First-principles data

When Ba5In2Al2IrO13Cl (space group P63/mmc) is calculated with HSE, the largest sphere-integrated Ir moment magnitude is 0.91 μ_B and the largest sphere-integrated O moment magnitude is 0.10 μ_B.
We ran HSE on Ca2CrF8 (space group P-1) and found that its largest sphere-integrated Cr moment magnitude is 1.62 μ_B.
We ran HSE on RhGeO₄ (space group I4₁md) and found that its largest sphere-integrated Rh moment magnitude is 0.52 μ_B and its largest sphere-integrated O moment magnitude is 0.14 μ_B.
When Li3Co9O16 (space group P1) is calculated with HSE, the largest sphere-integrated Co moment magnitude is 2.47 μ_B.
When Sr₇CaCoFe₇O₂₄ (space group R3m) is calculated with HSE, the largest sphere-integrated Fe moment magnitude is 3.52 μ_B and the largest sphere-integrated Co moment magnitude is 1.78 μ_B.
We ran HSE on Sr₂FePtO₆ (space group P2₁/c) and found that its largest sphere-integrated Fe moment magnitude is 3.98 μ_B, its largest sphere-integrated Pt moment magnitude is 0.45 μ_B and its largest sphere-integrated O moment magnitude is 0.21 μ_B.
We ran HSE on Ti₄VO₈ (space group P1) and found that its largest sphere-integrated V moment magnitude is 1.90 μ_B and its largest sphere-integrated Ti moment magnitude is 0.72 μ_B.
We ran HSE on Li2Fe3PtO8 (space group R-3m) and found that its largest sphere-integrated Fe moment magnitude is 3.93 μ_B and its largest sphere-integrated O moment magnitude is 0.16 μ_B.
We ran HSE on manganese tetrafluoride (MnF₄) (space group Cmce) and found that its largest sphere-integrated Mn moment magnitude is 2.38 μ_B and its largest sphere-integrated F moment magnitude is 0.10 μ_B.
When CsNaAsCl₆ (space group P312) is calculated with HSE, the largest sphere-integrated As moment magnitude is 0.17 μ_B and the largest sphere-integrated Cl moment magnitude is 0.10 μ_B.
When Rb₃PbCr₂Cl₉ (space group C2) is calculated with HSE, the largest sphere-integrated Cr moment magnitude is 3.44 μ_B.
We ran HSE on C₈H₁₆CuN₄O₂ (space group P1̄) and found that its largest sphere-integrated Cu moment magnitude is 0.69 μ_B.
When NiIr₂Se₅ (space group Cmcm) is calculated with HSE, the largest sphere-integrated Ni moment magnitude is 0.93 μ_B and the largest sphere-integrated Ir moment magnitude is 0.10 μ_B.
We ran HSE on Mn2InO4 (space group I41/amd) and found that its largest sphere-integrated Mn moment magnitude is 3.83 μ_B.
When Ba3TiP3 (space group Cmce) is calculated with HSE, the largest sphere-integrated Ti moment magnitude is 0.51 μ_B.
We ran HSE on Rb₃HgF₆ (space group P2₁/c) and found that its largest sphere-integrated Hg moment magnitude is 0.36 μ_B and its largest sphere-integrated F moment magnitude is 0.17 μ_B.
We ran HSE on Cs₃TlMn₂Br₈ (space group P3̄m1) and found that its largest sphere-integrated Mn moment magnitude is 4.37 μ_B.
When Rb3Cd2MnF9 (space group P-3m1) is calculated with HSE, the largest sphere-integrated Mn moment magnitude is 4.26 μ_B.
When Sc₂CrF₈ (space group C2/m) is calculated with HSE, the largest sphere-integrated Cr moment magnitude is 3.10 μ_B.
We ran HSE on RbCoBr₃ (space group P6₃/mmc) and found that its largest sphere-integrated Co moment magnitude is 2.67 μ_B. As measured, it has an ordered moment of 3.4 μB (for Co, 4.4 K).
We ran HSE on Ba6Ga2O (space group P21/c) and found that its largest sphere-integrated Ga moment magnitude is 0.18 μ_B.
When Fe₃O₂F₄ (space group Pm) is calculated with HSE, the largest sphere-integrated Fe moment magnitude is 3.95 μ_B and the largest sphere-integrated O moment magnitude is 0.27 μ_B.
We ran HSE on Mn(OH)Cl (space group Pnma) and found that its largest sphere-integrated Mn moment magnitude is 4.21 μ_B.
We ran HSE on Ba₂Cu₃F₁₀ (space group C2/m) and found that its largest sphere-integrated Cu moment magnitude is 0.84 μ_B.
When FeVO4 (space group C2/m) is calculated with HSE, the largest sphere-integrated Fe moment magnitude is 3.94 μ_B. In the lab, FeVO4 (P-1) shows an ordered moment of 4.51 μB (for Fe, the largest of three sites, along the ellipse's major axis, at 2 K, by neutron diffraction).
We ran HSE on CsRbTcO₄ (space group P2₁/m) and found that its largest sphere-integrated Tc moment magnitude is 0.42 μ_B.
We ran HSE on huntite-type terbium iron borate (remark: 4f moments left out) and found that its largest sphere-integrated Fe moment magnitude is 4.08 μ_B. When TbFe3(BO3)4 (P3121) is measured, the ordered moment is 4.4 μB (for Fe, roughly, at 2 K, by neutron diffraction, on a powder).
When LaCeTi₂O₆ (space group Pmn2₁) is calculated with HSE, the largest sphere-integrated Ce moment magnitude is 0.95 μ_B and the largest sphere-integrated Ti moment magnitude is 0.67 μ_B.
When CaIrF6·2H2O (space group P21/c) is calculated with HSE, the largest sphere-integrated Ir moment magnitude is 0.53 μ_B.
When ZnCoSi2O6 (space group C2/c) is calculated with HSE, the largest sphere-integrated Co moment magnitude is 2.63 μ_B.
We ran HSE on Tl₂NiVF₆ (space group Fm3̄m) and found that its largest sphere-integrated V moment magnitude is 2.31 μ_B and its largest sphere-integrated Ni moment magnitude is 1.77 μ_B.
When Ba₂N₂I (space group C2/c) is calculated with HSE, the largest sphere-integrated N moment magnitude is 0.12 μ_B.